First-principles data

SCAN+rVV10 gives PdC2 [Pa-3] a volume of 10 Å³ per atom.
r²SCAN predicts that GdLa₃O [Pm-3m] has a volume of 28 Å³ per atom.
r²SCAN gives CuRu₃ [Pmmm] a volume of 13 Å³ per atom.
r²SCAN0 gives As₂Li₂NaY [P-3m1] a volume of 19 Å³ per atom.
AM05 predicts that GeO₆PbSe [P312] has a volume of 13 Å³ per atom.
r²SCAN gives Ba3SnO4 [Amm2] a volume of 20 Å³ per atom.
r²SCAN gives GaNi₄Si [Pmc2₁] a volume of 11 Å³ per atom.
r²SCAN predicts that B2 OsTi has a volume of 15 Å³ per atom. In experiments on it, the volume is 14.61 Å³/atom (diffraction).